Simulation summary

* orthorhombic Al4BaCaSe4Te4 (No. 21), ε_[010] = +0.75%, uniaxial: HSE06 calculated smallest direct gap 3.308 eV
* body-centered cubic Ar: HSEsol calculated smallest direct gap 10.16 eV; vs lab value: Ar (Fm-3m): band gap = 14.2 eV (exciton series limit in absorption and reflection)
* tetragonal ordered Ge0.875Si0.125 (No. 115), ε_[100] = +2%, uniaxial: HSE03 calculated smallest direct gap 0.761 eV
* trigonal ordered InTe0.5Se0.5 (No. 164), isolated sheet, number of layers: 2: HSE06+D3 calculated smallest direct gap 1.622 eV, hole mass (harmonic mean over directions) 1.770 m_e
* cubic tin oxide SnO2 (No. 227): HSE06 calculated smallest direct gap 3.702 eV; vs lab value: SnO2 (rutile, P42/mnm): band gap = 3.6 eV (single crystal)
* orthorhombic calcium palladium oxide CaPdO3 (No. 63): evGW@r2SCAN calculated smallest direct gap 2.905 eV
* rhombohedral strontium cadmium oxide SrCdO2 (No. 166): PBEsol calculated smallest direct gap 2.190 eV
* orthorhombic strontium scandium selenide Sr2Sc2Se5 (No. 46): HSE06 calculated smallest direct gap 2.234 eV
* orthorhombic AsGa2In3P4 (No. 44), -1.5% isotropic strain within the (001) plane: HSE06 calculated smallest direct gap 1.393 eV, energy relative to the unstrained cell 3.831 meV/atom, mean in-plane stress, positive in tension -1.733 GPa
* monoclinic ordered Ge0.25Si0.75O2 (No. 10): GW (G0W0@PBE) calculated smallest direct gap 6.554 eV
* tetragonal H7Na3Si (No. 127): HSE06@PBE calculated smallest direct gap 3.331 eV
* orthorhombic lead zirconium selenide PbZrSe3 (No. 62): HSE03 calculated smallest direct gap 1.399 eV